{"formula": "rock-salt RbBr", "sg": "Fm-3m", "expt.": "volume 40.65 Å³/atom (diffraction)", "xc": "PET-OMAD-S (machine-learned potential)", "volume [Å³/atom]": 40.1}
{"formula": "PbI2", "sg": "C2/m", "expt.": "PbI2 (R-3m): volume 41.84 Å³/atom (diffraction)", "xc": "PBE", "volume [Å³/atom]": 48.8}
{"formula": "RbYHgS3", "sg": "P21/m", "xc": "r2SCAN+rVV10", "volume [Å³/atom]": 28.5}
{"formula": "ZnSiN2", "sg": "P3m1", "case": "biaxial ε_∥ = +1%, (0001) plane", "xc": "PBEsol", "volume [Å³/atom]": 10.6}
{"formula": "RbOH·H2O", "sg": "Cmc2_1", "xc": "rev-vdW-DF2", "volume [Å³/atom]": 11.6}
{"formula": "ZrVC2", "sg": "R-3m", "xc": "r2SCAN", "volume [Å³/atom]": 10.9}
{"formula": "Sr2Y2Cu5Si", "sg": "R3m", "xc": "r2SCAN", "volume [Å³/atom]": 23.2}
{"formula": "CoGaGe", "sg": "P4/nmm", "xc": "r2SCAN", "volume [Å³/atom]": 14.2}
{"formula": "AlNbCl8", "sg": "Pmmn", "xc": "r2SCAN+D4", "volume [Å³/atom]": 27.8}
{"formula": "WSTe", "sg": "R3m", "xc": "PBE+D3(BJ)", "volume [Å³/atom]": 20.6}
{"formula": "CdHg3Zn2Te6", "sg": "P1", "xc": "PET-MAD-S 1.6 (machine-learned potential)", "volume [Å³/atom]": 32.9}
{"formula": "ordered PbTe0.5Se0.5", "sg": "P4/mmm", "xc": "PBEsol", "volume [Å³/atom]": 31.0}
{"formula": "elpasolite K2NaCoF6", "xc": "r2SCAN+rVV10", "volume [Å³/atom]": 13.1}
{"formula": "CsGaS2-mC16", "sg": "C2/c", "expt.": "volume 30.83 Å³/atom (diffraction)", "xc": "PBE", "volume [Å³/atom]": 33.1}
{"formula": "Ca2ZnN2", "sg": "I4/mmm", "case": "pressure: 16 GPa", "expt.": "Ca2ZnN2 (I4/mmm) at ambient pressure: volume 16.26 Å³/atom (diffraction)", "xc": "PET-OMAD-S (machine-learned potential)", "volume [Å³/atom]": 13.5}
{"formula": "zinc-blende InP", "sg": "F-43m", "case": "uniaxial strain ε = -0.5% along [111]", "expt.": "unstrained InP (F-43m): volume 25.03 Å³/atom (diffraction)", "xc": "PBE+D3(BJ)", "volume [Å³/atom]": 25.4}
{"formula": "ZrVN2", "sg": "R-3m", "xc": "PET-OMAD-S (machine-learned potential)", "volume [Å³/atom]": 10.1}
{"formula": "Sc4SeN3", "sg": "Pm-3m", "xc": "PBE", "volume [Å³/atom]": 13.9}
{"formula": "Cs3NiGe4", "sg": "Pmmn", "xc": "r2SCAN+rVV10", "volume [Å³/atom]": 33.8}
{"formula": "CsH", "sg": "Cmcm", "expt.": "CsH (Fm-3m): volume 32.40 Å³/atom (diffraction)", "xc": "r2SCAN+rVV10", "volume [Å³/atom]": 28.2}
{"formula": "MgBeF4", "sg": "Cmcm", "xc": "PBE0", "volume [Å³/atom]": 10.8}
{"formula": "HfPS", "sg": "P4/nmm", "xc": "r2SCAN", "volume [Å³/atom]": 16.6}
{"formula": "CrF2", "sg": "P2_1/c", "xc": "r2SCAN+U+rVV10", "volume [Å³/atom]": 12.1}
{"formula": "BaZrTe3", "sg": "Cmcm", "xc": "r2SCAN+rVV10", "volume [Å³/atom]": 33.6}
{"formula": "RuSe2", "sg": "P4_2/mnm", "expt.": "RuSe2 (Pa-3): volume 17.42 Å³/atom (diffraction)", "xc": "PBEsol", "volume [Å³/atom]": 19.8}
{"formula": "NaPtB", "sg": "P2_13", "xc": "r2SCAN", "volume [Å³/atom]": 16.0}
{"formula": "BaHfSiO5", "sg": "C2/c", "xc": "r2SCAN", "volume [Å³/atom]": 14.2}
{"formula": "K2PdF4", "sg": "C2/m", "xc": "rev-vdW-DF2", "volume [Å³/atom]": 17.4}
{"formula": "CaZn2P2", "sg": "P-3m1", "expt.": "volume 19.31 Å³/atom (diffraction)", "xc": "LAK", "volume [Å³/atom]": 19.6}
{"formula": "TaRe", "sg": "P4/nmm", "xc": "PBEsol", "volume [Å³/atom]": 16.0}
{"formula": "In2AlNAs2", "sg": "I-4m2", "xc": "PBEsol", "volume [Å³/atom]": 21.7}
{"formula": "Cd3PbF8", "sg": "Pm-3m", "xc": "PBE", "volume [Å³/atom]": 14.7}